Calculated properties

## orthorhombic barium lead zirconium oxide BaPbZr$_2$O$_6$ in Amm2
DFT-r2SCAN results
formation energy: -3.21 eV per atom

## La3Rh2In4 in P-6
DFT-r2SCAN results
formation energy: -0.77 eV per atom

## cubic niobium osmium phosphide NbOsP in F$\bar{4}$3m
DFT-HSE06 results
formation energy: -0.60 eV per atom

## rock-salt CaS in Fm-3m
DFT-r2SCAN results
formation energy: -2.46 eV per atom
expt.: formation enthalpy -480 kJ/mol (298 K)